First-principles data

At the r2SCAN+rVV10 level, bismuthinite (bismuth sulfide) (Pnma, orthorhombic) shows a bulk over shear modulus of 1.90, a longitudinal sound speed of 3.01 km/s, a transverse sound speed of 1.67 km/s, a mean sound speed of 1.86 km/s, a Debye temperature of 190 K and a minimum lattice thermal conductivity of 0.41 W/(m K). Experiment gives it a longitudinal speed of sound of 2.864 km/s, a transverse speed of sound of 1.6 km/s and a mean speed of sound of 1.781 km/s.
At the r2SCAN meta-GGA level, Ca2MgCu3 (R-3m, rhombohedral) (remark: metallic, and in good metals electrons carry most of the heat) shows a bulk over shear modulus of 2.18, a longitudinal sound speed of 4.54 km/s, a transverse sound speed of 2.43 km/s, a mean sound speed of 2.71 km/s, a Debye temperature of 300 K and a minimum lattice thermal conductivity of 0.73 W/(m K).
According to r2SCAN meta-GGA, Ra2B2O5 (P-1, triclinic) has a bulk over shear modulus of 2.98, a longitudinal sound speed of 3.43 km/s, a transverse sound speed of 1.65 km/s, a mean sound speed of 1.86 km/s, a Debye temperature of 217 K and a minimum lattice thermal conductivity of 0.57 W/(m K).
According to r2SCAN meta-GGA, Y2CuAuGe2 (P3m1, trigonal) (remark: metallic, and in good metals electrons carry most of the heat) has a bulk over shear modulus of 1.87, a longitudinal sound speed of 4.51 km/s, a transverse sound speed of 2.52 km/s, a mean sound speed of 2.80 km/s, a Debye temperature of 308 K and a minimum lattice thermal conductivity of 0.72 W/(m K).
According to r2SCAN meta-GGA, Sr2Au3 (Immm, orthorhombic) (remark: metallic, and in good metals electrons carry most of the heat) has a bulk over shear modulus of 2.81, a longitudinal sound speed of 2.90 km/s, a transverse sound speed of 1.42 km/s, a mean sound speed of 1.60 km/s, a Debye temperature of 160 K and a minimum lattice thermal conductivity of 0.36 W/(m K).
According to r2SCAN meta-GGA, In5Ga4 (C2/m, monoclinic) (remark: metallic, and in good metals electrons carry most of the heat) has a bulk over shear modulus of 5.99, a longitudinal sound speed of 2.87 km/s, a transverse sound speed of 1.06 km/s, a mean sound speed of 1.21 km/s, a Debye temperature of 126 K and a minimum lattice thermal conductivity of 0.34 W/(m K).
At the r2SCAN meta-GGA level, Ti6Os7Al16 (Fm-3m, cubic) (remark: metallic, and in good metals electrons carry most of the heat) shows a bulk over shear modulus of 2.05, a longitudinal sound speed of 5.96 km/s, a transverse sound speed of 3.24 km/s, a mean sound speed of 3.61 km/s, a Debye temperature of 433 K and a minimum lattice thermal conductivity of 1.1 W/(m K).
At the r2SCAN meta-GGA level, Rh2MoIn (P4/mmm, tetragonal) (remark: metallic, and in good metals electrons carry most of the heat) shows a bulk over shear modulus of 2.06, a longitudinal sound speed of 5.63 km/s, a transverse sound speed of 3.06 km/s, a mean sound speed of 3.41 km/s, a Debye temperature of 408 K and a minimum lattice thermal conductivity of 1.1 W/(m K).
At the r2SCAN+U level, ZnMnF4 (C2/c) shows a bulk over shear modulus of 2.44, a longitudinal sound speed of 4.72 km/s, a transverse sound speed of 2.43 km/s, a mean sound speed of 2.72 km/s, a Debye temperature of 358 K and a minimum lattice thermal conductivity of 1.0 W/(m K).
At the r2SCAN meta-GGA level, ScAgZnIn (F-43m, cubic) (remark: metallic, and in good metals electrons carry most of the heat) shows a bulk over shear modulus of 2.78, a longitudinal sound speed of 4.21 km/s, a transverse sound speed of 2.08 km/s, a mean sound speed of 2.33 km/s, a Debye temperature of 262 K and a minimum lattice thermal conductivity of 0.66 W/(m K).
At the r2SCAN meta-GGA level, MgRuBi (I4/mmm, tetragonal) (remark: metallic, and in good metals electrons carry most of the heat) shows a bulk over shear modulus of 1.85, a longitudinal sound speed of 3.85 km/s, a transverse sound speed of 2.16 km/s, a mean sound speed of 2.40 km/s, a Debye temperature of 261 K and a minimum lattice thermal conductivity of 0.60 W/(m K).
According to r2SCAN meta-GGA, Sr4Zr3TiO12 (P-1, triclinic) has a bulk over shear modulus of 1.82, a longitudinal sound speed of 7.30 km/s, a transverse sound speed of 4.11 km/s, a mean sound speed of 4.57 km/s, a Debye temperature of 573 K and a minimum lattice thermal conductivity of 1.5 W/(m K).
At the r2SCAN+U+rVV10 level, ZnMn3O10 (P-1, triclinic) shows a bulk over shear modulus of 1.62, a longitudinal sound speed of 4.70 km/s, a transverse sound speed of 2.73 km/s, a mean sound speed of 3.03 km/s, a Debye temperature of 388 K and a minimum lattice thermal conductivity of 1.0 W/(m K).
According to r2SCAN+rVV10, C10H24N2O2 (P2_1, monoclinic) has a bulk over shear modulus of 2.09, a longitudinal sound speed of 4.21 km/s, a transverse sound speed of 2.27 km/s, a mean sound speed of 2.54 km/s, a Debye temperature of 389 K and a minimum lattice thermal conductivity of 1.3 W/(m K).
According to r2SCAN meta-GGA, NaAu(IO3)4 (P1, triclinic) has a bulk over shear modulus of 1.52, a longitudinal sound speed of 2.81 km/s, a transverse sound speed of 1.66 km/s, a mean sound speed of 1.84 km/s, a Debye temperature of 219 K and a minimum lattice thermal conductivity of 0.55 W/(m K).
At the r2SCAN+rVV10 level, C9H10AgNO2 (P2_1, monoclinic) shows a bulk over shear modulus of 2.29, a longitudinal sound speed of 3.73 km/s, a transverse sound speed of 1.96 km/s, a mean sound speed of 2.19 km/s, a Debye temperature of 311 K and a minimum lattice thermal conductivity of 0.97 W/(m K).
According to r2SCAN+U, ZnMn(CO3)2 (R-3, rhombohedral) has a bulk over shear modulus of 2.35, a longitudinal sound speed of 6.89 km/s, a transverse sound speed of 3.59 km/s, a mean sound speed of 4.02 km/s, a Debye temperature of 558 K and a minimum lattice thermal conductivity of 1.7 W/(m K).
According to r2SCAN meta-GGA, KVO2(SO4)·3H2O (P2_1, monoclinic) has a bulk over shear modulus of 1.74, a longitudinal sound speed of 5.04 km/s, a transverse sound speed of 2.87 km/s, a mean sound speed of 3.19 km/s, a Debye temperature of 435 K and a minimum lattice thermal conductivity of 1.3 W/(m K).
At the r2SCAN meta-GGA level, Hf4CP2N (P-3m1, trigonal) (remark: metallic, and in good metals electrons carry most of the heat) shows a bulk over shear modulus of 1.43, a longitudinal sound speed of 5.82 km/s, a transverse sound speed of 3.50 km/s, a mean sound speed of 3.87 km/s, a Debye temperature of 468 K and a minimum lattice thermal conductivity of 1.2 W/(m K).
According to r2SCAN+rVV10, Sr2GaSbTe5 (Cmc21) has a bulk over shear modulus of 2.01, a longitudinal sound speed of 3.29 km/s, a transverse sound speed of 1.80 km/s, a mean sound speed of 2.01 km/s, a Debye temperature of 187 K and a minimum lattice thermal conductivity of 0.37 W/(m K).
At the r2SCAN meta-GGA level, CaPtAl6 (P4/mmm, tetragonal) (remark: metallic, and in good metals electrons carry most of the heat) shows a bulk over shear modulus of 2.01, a longitudinal sound speed of 5.78 km/s, a transverse sound speed of 3.16 km/s, a mean sound speed of 3.52 km/s, a Debye temperature of 390 K and a minimum lattice thermal conductivity of 0.93 W/(m K).
At the r2SCAN meta-GGA level, TaNi2Zn (P4/mmm, tetragonal) (remark: metallic, and in good metals electrons carry most of the heat) shows a bulk over shear modulus of 2.58, a longitudinal sound speed of 4.99 km/s, a transverse sound speed of 2.52 km/s, a mean sound speed of 2.83 km/s, a Debye temperature of 360 K and a minimum lattice thermal conductivity of 1.0 W/(m K).
According to r2SCAN meta-GGA, NbPd6Bi (P4/mmm, tetragonal) (remark: metallic, and in good metals electrons carry most of the heat) has a bulk over shear modulus of 3.51, a longitudinal sound speed of 4.30 km/s, a transverse sound speed of 1.95 km/s, a mean sound speed of 2.20 km/s, a Debye temperature of 258 K and a minimum lattice thermal conductivity of 0.71 W/(m K).
According to r2SCAN+rVV10, Ba2ScAg3Bi4 (P-4m2, tetragonal) (remark: metallic, and in good metals electrons carry most of the heat) has a bulk over shear modulus of 2.59, a longitudinal sound speed of 2.99 km/s, a transverse sound speed of 1.51 km/s, a mean sound speed of 1.69 km/s, a Debye temperature of 163 K and a minimum lattice thermal conductivity of 0.35 W/(m K).
According to r2SCAN meta-GGA, Zr8Co2Ru (C2/m, monoclinic) (remark: metallic, and in good metals electrons carry most of the heat) has a bulk over shear modulus of 3.15, a longitudinal sound speed of 4.81 km/s, a transverse sound speed of 2.27 km/s, a mean sound speed of 2.55 km/s, a Debye temperature of 281 K and a minimum lattice thermal conductivity of 0.71 W/(m K).
At the r2SCAN meta-GGA level, Hf3Zr3MnTe2 (P-62m) (remark: metallic, and in good metals electrons carry most of the heat) shows a bulk over shear modulus of 2.04, a longitudinal sound speed of 4.42 km/s, a transverse sound speed of 2.40 km/s, a mean sound speed of 2.68 km/s, a Debye temperature of 289 K and a minimum lattice thermal conductivity of 0.67 W/(m K).
At the r2SCAN meta-GGA level, Rh9Ir2Pt (P4/mmm, tetragonal) (remark: metallic, and in good metals electrons carry most of the heat) shows a bulk over shear modulus of 1.80, a longitudinal sound speed of 5.88 km/s, a transverse sound speed of 3.33 km/s, a mean sound speed of 3.70 km/s, a Debye temperature of 458 K and a minimum lattice thermal conductivity of 1.2 W/(m K).
At the r2SCAN meta-GGA level, ZrMn6Fe6 (Cm, monoclinic) (remark: metallic, and in good metals electrons carry most of the heat) shows a bulk over shear modulus of 1.46, a longitudinal sound speed of 5.54 km/s, a transverse sound speed of 3.32 km/s, a mean sound speed of 3.67 km/s, a Debye temperature of 457 K and a minimum lattice thermal conductivity of 1.2 W/(m K).
According to r2SCAN meta-GGA, Pb4ScSb3O13 (R3m, rhombohedral) has a bulk over shear modulus of 1.84, a longitudinal sound speed of 5.47 km/s, a transverse sound speed of 3.07 km/s, a mean sound speed of 3.42 km/s, a Debye temperature of 421 K and a minimum lattice thermal conductivity of 1.1 W/(m K).
At the r2SCAN meta-GGA level, MgIrPtB (Amm2, orthorhombic) (remark: metallic, and in good metals electrons carry most of the heat) shows a bulk over shear modulus of 1.98, a longitudinal sound speed of 4.96 km/s, a transverse sound speed of 2.72 km/s, a mean sound speed of 3.04 km/s, a Debye temperature of 383 K and a minimum lattice thermal conductivity of 1.0 W/(m K).
At the r2SCAN meta-GGA level, Hf3P2 (Pnma, orthorhombic) (remark: metallic, and in good metals electrons carry most of the heat) shows a bulk over shear modulus of 1.85, a longitudinal sound speed of 4.97 km/s, a transverse sound speed of 2.79 km/s, a mean sound speed of 3.10 km/s, a Debye temperature of 353 K and a minimum lattice thermal conductivity of 0.86 W/(m K).
At the r2SCAN meta-GGA level, Fe3Ir13 (Amm2, orthorhombic) (remark: metallic, and in good metals electrons carry most of the heat) shows a bulk over shear modulus of 1.75, a longitudinal sound speed of 5.32 km/s, a transverse sound speed of 3.03 km/s, a mean sound speed of 3.37 km/s, a Debye temperature of 417 K and a minimum lattice thermal conductivity of 1.1 W/(m K).